1. ThSiTe (space group I4/mmm): r2SCAN+rVV10 colour CIELAB (L*) 69, colour CIELAB (a*) -1, colour CIELAB (b*) -8, colour CIELAB (C*) 8
2. Ag₂CuPO₄ (space group P1), +0.8% uniaxial strain along [001]: DFT (r2SCAN) volume 12.8 Å³ per atom
3. NaFe₂GeN(111) surface (space group Cmcm): DFT (r2SCAN) surface energy 1.14 J/m²
4. Zr4Ir12B15 (space group P-1): DFT (r2SCAN) plasma frequency 1.73 eV, rms Fermi velocity 2.72 ×10⁵ m/s, resistivity times mean free path 49.6 ×10⁻¹⁶ Ω m², lowest plasma frequency 1.06 eV, highest plasma frequency 2.39 eV, resistivity times mean free path along best axis 29.7 ×10⁻¹⁶ Ω m²
5. SrAu₂In intermetallic (space group R-3m): DFT (r2SCAN) resistivity times mean free path along worst axis 22.3 ×10⁻¹⁶ Ω m²
6. rock-salt AgCl (space group Fm-3m): DFT-PBEsol lattice constant a 5.448 Å [lab value: a = 5.55 Å (298 K)]
7. In24TaV7O56 (space group Fmm2): DFT (r2SCAN) density 6.55 g/cm³, energy above competing phases 72 meV/atom, cohesive energy 4.96 eV/atom
8. CaMnF₄ (calcium manganese fluoride) (space group P4/nbm): r2SCAN+U largest spin moment within a sphere 4.23 μB
9. marcasite-type RuTe2 (space group Pnnm), Sb on Te's site, in the growth that favours it most: r2SCAN with HSE06 band edges (remark: further charges may be stable) formation energy with Fermi level at valence band top (charge -1) 0.59 eV
10. Ba₂SrHgO₄ (barium strontium mercury oxide) (space group P2/m): SCAN+rVV10 mean electron mass 0.40 electron masses
11. CsLaZnTe₃ (cesium lanthanum zinc telluride) (space group Cmcm): r2SCAN+rVV10 volume 38.2 Å³ per atom [lab value: volume 37.97 Å³/atom (153 K, diffraction)]
12. ZnInON (space group Pmc2₁): r2SCAN with spin–orbit coupling (remark: The undoped crystal's own electrons and holes change the coefficient by 10 μV/K or more up to 10¹⁸ per cm³ at 300 K, up to 10¹⁹ at 600 K and up to 10²⁰ at 900 K, and the second set's often at heavier doping and lower temperature too. Those values, of which some even have their sign reversed, hang on the gap, and on giving electrons and holes the same relaxation time. r2SCAN usually makes a gap too narrow. HSE06 gives these bands a gap of 1.10 eV) undoped carriers of each sign (300 K) 1.4e+17 per cm³, undoped carriers of each sign (600 K) 2.6e+18 per cm³, undoped carriers of each sign (900 K) 9.5e+18 per cm³
13. BaCa₂Ag intermetallic (space group P4/mmm): DFT (r2SCAN) field gradient's asymmetry (Ag) 0.00
14. Fe₄O₅ (iron oxide) (space group Cmcm): DFT-PBE (remark: in its own antiferromagnetic order) net moment 0.00 μB per atom
15. Cs3CaSn2Br9 (space group P-3m1): r2SCAN+rVV10 electron density of states mass 0.45 m_e, effective density of conduction states at 300 K 7.5e+18 per cm³, distance to the next conduction band 0.17 eV, hole mass 0.56 m_e, hole density of states mass 0.53 m_e, effective density of valence states at 300 K 9.6e+18 per cm³
16. Hf₂Zr₃Ga₃ intermetallic (space group P6₃/mcm): r2SCAN with the coupling to phonons Sommerfeld coefficient γ in r2SCAN 34.32 mJ/(mol K²)
17. Ti₅TaC₅ (titanium tantalum carbide) (space group P-1): DFT (LDA) density of states within about 0.4 eV of the Fermi level 0.367 states/eV per atom
18. BaAuO2 (space group C2/m): DFT-PBEsol volume 17.6 Å³ per atom
19. YBi₂MnO₆ (yttrium bismuth manganese oxide) (space group P1): r2SCAN+U shifted to the HSE06 gap onset of direct absorption at 1 per μm 3.44 eV, theoretical onset above band gap 0.33 eV, onset of direct absorption at 10 per μm 4.51 eV, direct absorption at 589 nm 0.00 per μm, efficiency of an ideal solar cell 0.5 μm thick by direct absorption 1.5 %
20. WC-type ZrS: DFT (r2SCAN) volume 17.9 Å³ per atom [lab value: ZrS (P4/nmm): volume 19.88 Å³/atom (diffraction)]
21. Ba5BiSbO2 (space group P4/mmm): r2SCAN with spin–orbit coupling (remark: The undoped crystal's own electrons and holes change the coefficient by 10 μV/K or more up to 10¹⁸ per cm³ at 600 K and up to 10¹⁹ at 900 K, and the second set's often at heavier doping and lower temperature too. Those values, of which some even have their sign reversed, hang on the gap, and on giving electrons and holes the same relaxation time. r2SCAN usually makes a gap too narrow. HSE06 gives these bands a gap of 0.52 eV) undoped Seebeck coefficient (a, 300 K) 276 μV/K, undoped Seebeck coefficient (a, 600 K) 144 μV/K, undoped Seebeck coefficient (a, 900 K) 72 μV/K, undoped Seebeck coefficient (c, 300 K) -415 μV/K, undoped Seebeck coefficient (c, 600 K) -212 μV/K, undoped Seebeck coefficient (c, 900 K) -159 μV/K
22. Heusler Ru₂TiSn (space group Fm-3m): r2SCAN+D4 energy of formation -0.67 eV per atom
23. Rb2CuBr4 (space group P4/mmm): r2SCAN+rVV10 hole mass (in the ab plane) 2.1 m_e
24. ordered ZnSe₀.₈₇₅S₀.₁₂₅ (space group F-43m): r2SCANh net moment 0.00 μB per atom